Computed values

| formula | symmetry | case | measured | theory | calculated band-gap energy [eV] |
|---|---|---|---|---|---|
| YIn₃AlN₅ | Imm2, orthorhombic | on the lattice of ScIn3AlN5 | - | mTASK | 1.4 |
| Rh₆PtSn | C2/m, monoclinic | - | - | HSE06 hybrid DFT | 0.0 |
| Tl₃H₂Br | Immm, orthorhombic | at 1.5 GPa | - | GGA-PBEsol | 0.0 |
| Al₃Sn(BO₃)₄ | R32, rhombohedral | - | - | r2SCAN meta-GGA | 0.4 |
| La₃O₃(PO₄) | C2/m, monoclinic | - | - | HSE06 hybrid DFT | 5.6 |
| Ta2WS4Se2 | P3m1 | - | - | HSE06+D3(BJ) | 0.0 |
| V₂Se | P4/nmm, tetragonal | 2D sheet, 1 layer | - | HSE06+D3(BJ) | 0.0 |
| BaScBSe4 | P21/m | - | - | HSE06 hybrid DFT | 1.9 |
| PbAg₂Se₂ | I4/mmm, tetragonal | - | - | r2SCAN meta-GGA | 0.4 |
| MgCdSeS | Pmm2, orthorhombic | - | - | WC | 0.7 |
| Mo₂Ag₃Co₃ | Amm2, orthorhombic | +3% uniaxial strain along [010] | - | OFR2 | 0.0 |
| Cu2ScAlSe4 | I-42m | +1% biaxial strain in the (001) plane | - | HSE06 hybrid DFT | 2.3 |
| BaAl₂H₂ | P3̄m1, trigonal | on the lattice of BaGa2H2 | - | HSE06 hybrid DFT | 0.0 |
| B₅N₃PAs | Imm2, orthorhombic | at 8 GPa | - | evGW0@r²SCAN | 1.3 |
| Na₃Mg₂OsO₆ | C2/m, monoclinic | - | - | HSE06 hybrid DFT | 2.9 |
| Ba₃VN₃ | Cmcm, orthorhombic | - | - | GW (G0W0@HSE06) | 0.8 |
| RuGa₂ | Fddd, orthorhombic | +1% biaxial strain in the (001) plane | unstrained RuGa2 (Fddd): optical gap = 0.85 eV (300 K, direct) | SCAN | 0.4 |
| K3NbO2S2 | Fmm2 | (110) surface, 13.7 Å film | - | HISS | 4.3 |
| Na₂Au₂Ba₂Te₃Se | P1, triclinic | - | - | DSH | 3.1 |
| scheelite-type CaMoO₄ | I4₁/a, tetragonal | - | band gap = 4.76 eV (single crystal, optical absorption edge) | HSE06 hybrid DFT | 4.9 |
| In₃Al₂N₂P₃ | R3m, rhombohedral | +2.4% uniaxial strain along [1-100] | - | HSE06 hybrid DFT | 0.0 |
| Cu15Nb2V3Se20 | P-42m | - | - | HSE06 hybrid DFT | 1.8 |
| Ir₃AlB | R3̄m, rhombohedral | on the lattice of Ir3InB | - | BEEF-vdW | 0.0 |
| PtRhAl2 | I-4m2 | - | - | HSE06 hybrid DFT | 0.0 |